Simulation summary

- F3OPa [C2/c]: r²SCAN density 6.77 g/cm^3, decomposition energy ΔEd (compound minus competing phases) 9 meV atom⁻¹, cohesive energy Ec 6.34 eV atom⁻¹
- ScNiP [P63/mmc]: DFT-LDA volume per atom 14.0 Å³ per atom
- thorium dodecaboride [Fm-3m]: r²SCAN volume per atom 8.4 Å³ per atom
- ordered Hg1.25Cd0.75Se [P3m1]: r²SCAN+rVV10 magnetic moment 0.00 μB/atom
- sulvanite Cu3NbSe4 [P-43m]: r²SCANh E_f -0.66 eV atom⁻¹
- In3GaP4 [Pmmm], at 3 GPa: GGA-PBE theoretical VBM–CBM gap 0.00 eV; vs observed: In0.75Ga0.25P (P63mc): band gap = 1.6 eV (nanostructure, 10 K, photoluminescence assigned to band-to-band emission)
- 1T-nickel ditelluride: r²SCAN+rVV10 volume per atom 22.6 Å³ per atom; vs observed: volume = 22.94 Å³/atom (diffraction)
- AuIn3Lu3Pt2 [P-62m], spin-unpolarized: r²SCAN shear elastic modulus 47 GPa, E 124 GPa
- Mn2O5V [Cc]: r²SCAN+U density 4.82 g/cm^3, decomposition energy ΔEd (compound minus competing phases) 69 meV atom⁻¹
- Au3Si [Pnma]: r²SCAN magnetic moment 0.00 μB/atom
- C2N2O [Cm]: r²SCAN+rVV10 E_f 0.07 eV atom⁻¹
- AsNiSc [F-43m]: r²SCAN, of the electrons alone, at long wavelengths birefringence Δn 0.000, n 3.989
- TlBiF4 [P21]: r²SCAN volume per atom 16.2 Å³ per atom
- HgCl2 [Pnma]: r²SCAN+rVV10 density 5.70 g/cm^3, cohesive energy Ec 1.97 eV atom⁻¹; vs observed: density = 5.44 g/cm³ (293 to 298 K), cohesive energy = 529 kJ/mol (enthalpy of atomisation at 298.15 K)
- CSiTa2 [P4/mmm]: PET-OMat-S (machine-learned potential) mixing enthalpy with respect to Fm-3m TaC and Fm-3m TaSi 419.3 meV atom⁻¹
- B4TiV [P6/mmm]: r²SCAN magnetic moment 0.00 μB/atom
- cobalt sulfarsenide [P213]: GGA-PBEsol density 6.629 g/cm^3, avg. NN distance rNN 2.266 angstrom, lattice constant a 5.498 angstrom, mean Co-site bond distance (CN = 6) 2.287 angstrom; vs observed: density = 6330 kg/m³ (cobaltite), a = 5.61 Å (cobaltite)
- Zn2NCl [Pna21]: r²SCAN density 4.43 g/cm^3, decomposition energy ΔEd (compound minus competing phases) -109 meV atom⁻¹, cohesive energy Ec 2.90 eV atom⁻¹
- AsCuMg [P-3]: r²SCAN density 4.46 g/cm^3, decomposition energy ΔEd (compound minus competing phases) 210 meV atom⁻¹, cohesive energy Ec 3.06 eV atom⁻¹
- CMo2NZr2 [I-4m2]: GGA-PBEsol lowest q = 0 optical phonon frequency ν_opt (minus sign if imaginary) 127.8 cm⁻¹
- zinc-blende AlAs [F-43m]: HSE theoretical smallest direct gap 2.911 eV; vs observed: smallest direct gap = 3.13 eV (Γ point)
- F6LuNa3 [P21/m]: r²SCAN (remark: without LO-TO splitting) highest Γ-point phonon frequency 460 cm⁻¹
- titanium diantimonide [I4/mcm]: PET-OMat-S (machine-learned potential) volume per atom 22.0 Å³ per atom; vs observed: volume = 21.42 Å³/atom (293 K, diffraction)
- 3R-gallium selenide: HSE theoretical VBM–CBM gap 1.61 eV; vs observed: band gap = 2.0 eV
- AlLaO4Yb [I4mm]: r²SCAN density 7.92 g/cm^3, decomposition energy ΔEd (compound minus competing phases) 43 meV atom⁻¹, cohesive energy Ec 6.44 eV atom⁻¹
- BaBi12Os4 [Im-3]: a learned potential, Reuss's bound at 300 K, on a structure that the potential relaxed and DFT didn't MLIP-predicted bulk modulus (Reuss average) at 300 K 82.3 GPa
- monoclinic Cu2SiS3 [Cc]: r²SCAN E_f -0.55 eV atom⁻¹
- AlF9Sc2 [P-3m1]: r²SCAN volume per atom 14.7 Å³ per atom
- Cu4InMn2Sn [R-3m]: r²SCAN density 8.40 g/cm^3, cohesive energy Ec 3.49 eV atom⁻¹, DOS at the Fermi level 0.25 per eV per atom
- SrFe2Se4 [I422]: r²SCAN+rVV10 maximum magnetic moment on an individual atom 3.35 μ_B, μ_0M_s 0.00 T, energy gain of the FM state over the most stable alternative spin configuration -512.8 meV per magnetic atom
- Be2MgSe3 [Cc]: r²SCAN E_f -1.06 eV atom⁻¹
- ClFLi2 [P4/mmm]: GGA-PBEsol density 2.242 g/cm^3, avg. NN distance rNN 2.297 angstrom, mean interatomic distance between fluorine and its 6 nearest neighbouring atoms 2.330 angstrom, mean interatomic distance between chlorine and its 6 nearest neighbouring atoms 2.330 angstrom